## orthorhombic BaIrIn2 [Cmcm]
r²SCAN results
intrinsic resistivity at 300 K: 36.0 μΩ cm

## hexagonal Nb3AsTe3 [P63/m]
r²SCAN results
intrinsic resistivity at 300 K: 140.0 μΩ cm

## Zr5SiSb3 [P63/mcm]
r²SCAN results
intrinsic resistivity at 300 K: 56.0 μΩ cm

## tetragonal SrCu2Ge2 [I4/mmm]
r²SCAN results
intrinsic resistivity at 300 K: 11.1 μΩ cm

## orthorhombic MnRhBi3 [Cmmm]
PBEsol results
intrinsic resistivity at 300 K: 96.0 μΩ cm

## hexagonal WN [P63mc]
r²SCAN results
intrinsic resistivity at 300 K: 59.1 μΩ cm

## TmPt2Si [Pnma]
r²SCAN results
intrinsic resistivity at 300 K: 54.0 μΩ cm

## tetragonal Si3C [P-4m2]
PBEsol results
remark: doubtful
intrinsic resistivity at 300 K: 59.0 μΩ cm

## monoclinic NbTi3Si2Ge2 [Pm]
r²SCAN results
intrinsic resistivity at 300 K: 35.9 μΩ cm

## hexagonal La7Rh3 [P63mc]
r²SCAN results
intrinsic resistivity at 300 K: 300.0 μΩ cm

## orthorhombic Hf2CuGe4 [Cmcm]
r²SCAN results
intrinsic resistivity at 300 K: 26.2 μΩ cm

## orthorhombic Ba2CuAu [Pmc21]
PBEsol+SOC results
intrinsic resistivity at 300 K: 72.0 μΩ cm

## HfVTi2N4 [Pmm2]
PBEsol results
intrinsic resistivity at 300 K: 35.7 μΩ cm

## rhombohedral Hf2GaN [R3m], at 5 GPa
PBEsol results
intrinsic resistivity at 300 K: 20.3 μΩ cm

## BaCa [P4/mmm]
PBEsol results
intrinsic resistivity at 300 K: 65.6 μΩ cm

## tetragonal ordered Mg0.5Zn0.5Zr [P4mm]
r²SCAN results
intrinsic resistivity at 300 K: 50.9 μΩ cm

## 1H-CaAlSi
r²SCAN results
intrinsic resistivity at 300 K: 46.0 μΩ cm

## hexagonal ScAuGe [P63mc], under uniaxial strain of -0.5% in the [11-20] direction
PBEsol results
remark: doubtful
intrinsic resistivity at 300 K: 50.6 μΩ cm
measured: unstrained ScAuGe (P63mc): resistivity 60 μΩ cm (polycrystal, 300 K)

## tetragonal Nb3W2Al [P4/mmm], in the unit cell of V3W2Al
PBEsol results
intrinsic resistivity at 300 K: 17.5 μΩ cm

## monoclinic KWMo2Te3 [P21/m]
r²SCAN results
intrinsic resistivity at 300 K: 251.0 μΩ cm

## rhombohedral Zr2Al4C5 [R-3m]
r²SCAN results
intrinsic resistivity at 300 K: 57.0 μΩ cm

## ZrNbAl6 [C2/m]
PBEsol results
intrinsic resistivity at 300 K: 18.5 μΩ cm

## TiNbMoN3 [Cm]
PBEsol results
remark: doubtful
intrinsic resistivity at 300 K: 38.3 μΩ cm

## tetragonal ordered HfIn0.5Al0.5 [I-4m2]
r²SCAN results
intrinsic resistivity at 300 K: 27.5 μΩ cm

## W
PBEsol results
intrinsic resistivity at 300 K: 5.1 μΩ cm
measured: resistivity 5.5 μΩ cm (body-centered cubic)

## ScZn2 [Fd-3m]
PBEsol results
intrinsic resistivity at 300 K: 33.8 μΩ cm

## cubic TiTa3C4 [Pm-3m]
PBEsol+SOC results
intrinsic resistivity at 300 K: 15.0 μΩ cm

## tetragonal BaGa4Ge3 [P4/mmm]
PBEsol results
intrinsic resistivity at 300 K: 17.3 μΩ cm

## orthorhombic LaRu2B2 [Fddd]
r²SCAN results
intrinsic resistivity at 300 K: 57.0 μΩ cm

## Mg3B2O2 [R-3m]
r²SCAN results
intrinsic resistivity at 300 K: 45.6 μΩ cm

## Al5Ga [Cmmm]
r²SCAN results
intrinsic resistivity at 300 K: 3.4 μΩ cm

## NaCl-type TbAs
r²SCAN results
intrinsic resistivity at 300 K: 32.0 μΩ cm